Computed values

According to r²SCAN, Ba2EuPaO6 (space group P21/c) has a total magnetic moment per atom of 0.6 μB/atom.
According to r²SCAN, Ca4La4IrRu (space group I4/mmm) (+1% biaxial strain in the (001) plane) has an electronic DOS in a window of about ±0.2 eV centered on the Fermi energy of 0.769 states/eV per atom, a strain-induced change in total energy of 1.837 meV per atom and a mean in-plane normal stress in the tension-positive convention of 0.806 GPa.
At the r²SCAN level, CoZn2 (space group Cmcm) shows a ρλ along the worst axis of 38.4 ×10⁻¹⁶ Ω m².
According to MACE-MPA-0 (machine-learned potential), TiAlAgO4 (space group #82) has a VRH shear modulus G of 16.33 GPa, an E_Hill of 43.10 GPa, a stiffness matrix element C11 of 67.72 GPa, a stiffness matrix element C12 of 18.69 GPa, a stiffness matrix element C13 of 31.51 GPa and a stiffness matrix element C33 of 59.84 GPa.
At the r²SCAN+U+rVV10 level, Mg3CoCl8 (space group R-3m) shows a convex hull distance ΔE_hull of 2 meV per atom and a theoretical density of 2.64 g cm⁻³.
At the r²SCAN level, Pt2MgP (space group #62) shows a N_5d(E_F) of Pt in states/(eV·Pt atom) of 0.17 and a N_3p(E_F) of P in states/(eV·P atom) of 0.25.
According to HSE06, Sn substituting for Si in Ge11Si (space group C2) (1 in 4) has an energy of substitution of 0.2 eV.
According to r²SCAN with HSE06 band edges, a N substitutional on O in Ti2PbO6 (space group #12) (chemical potentials from equilibrium with the compound's decomposition products, position 4i, (x, y, z) = (0.35, 0, 0.89)) has a formation energy in the +2 charge state with the Fermi level at the valence band maximum of 1.16 eV and a formation energy in the -1 charge state with the Fermi level at the valence band maximum of 7.39 eV.
At the r²SCAN with HSE06 band edges level, Ga on the Mg site in Ga2MgSiN4 (space group #121) (at the defect's most favorable μ limit) shows a formation energy in the +1 charge state with the Fermi level at the valence band maximum of -2.75 eV and a formation energy in the 0 charge state with the Fermi level at the valence band maximum of 1.40 eV.
At the r²SCAN with HSE06 band edges level, O vacancy in Ba4Zr3O10 (space group I4/mmm) (site 4e at 0 0 0.07, in the growth that favours it most) (remark: further charges may be stable) shows a formation energy (E_F = E_g/2) of -1.92 eV.
According to PBEsol, Sn6Si3Ge (space group Imm2) has a bulk modulus B of 54 GPa.
At the rev-vdW-DF2 level, ordered Mg0.75Hg0.25Te (space group #215) (remark: without LO-TO splitting) shows a highest optical phonon frequency at Γ of 262 cm^-1.
According to TASK, zircon-type scandium orthovanadate (space group #141) ((110) biaxial strain, ε = -3%) has a computed energy band gap of 3.6 eV. In experiments on unstrained ScVO4 (I41/amd), the optical gap is 3.49 eV (77 K, lowest band of the luminescence excitation spectrum).
According to r²SCAN, Na2Si3O7 (disodium trisilicate) (space group #15) has an enthalpy of formation of -2.7 eV atom⁻¹.
At the HSE06 level, W2N (space group P63/mmc) (+1.6% biaxial strain in the (0001) plane, other dimensions held) shows a lowest ω_opt(Γ) (< 0 if imaginary) of 38.13 cm^-1.
According to r²SCAN+rVV10, BaPdS2 (110)/GaSe (0001) [P6_3/mmc] has a W_sep of 0.281 J/m2, a shortest interfacial contact distance of 3.42 Å and an interfacial dipole of -0.292 eV.
According to r²SCAN, Zr5Te (space group #12) has a hyperbolic window width of 0.00 eV and a mean ε2 over 800–2500 nm (interband only, no Drude term) of 44.
At the r²SCAN shifted to the HSE06 gap level, Na6O5AsI (space group #216) shows a direct-transition absorption onset at α = 10 × 10⁴ cm⁻¹ of 5.96 eV, an α_direct at λ = 589 nm of 0.00 per μm and a theoretical maximum power conversion efficiency of a 0.5 μm thick solar cell from direct absorption of 0.5 %.
At the HSE06 level, AgYSrSe3 (space group #62) shows a computed smallest valence-to-conduction band separation at the same k-point of 2.19 eV and a computed band gap in the presence of spin-orbit coupling of 2.10 eV.
According to r²SCAN+U, NaNiS2O8 (space group #12) has a magnetisation μ_0M of 0.081 T and a spin polarization of the density of states at the Fermi level of 97 %.
At the r²SCAN level, Ru7Mo (space group #187) shows a second-order elastic constant C11 of 578 GPa, a second-order elastic constant C12 of 198 GPa, a second-order elastic constant C13 of 190 GPa, a second-order elastic constant C33 of 654 GPa and a second-order elastic constant C44 of 191 GPa.
At the r²SCAN level, Sn3Pt12Fe (space group #123) shows a closest Fe–Pt contact distance of 2.74 Å, a shortest Pt–Pt bond length of 2.74 Å and a closest Pt–Sn contact distance of 2.82 Å.
According to r²SCAN, ordered Zr0.5Ti0.5Fe (space group #123) has an average volume per atom of 15 Å³ per atom.
At the r²SCAN level, Ti2O2N (space group #59) shows a total magnetic moment per atom of 0.0 μB/atom.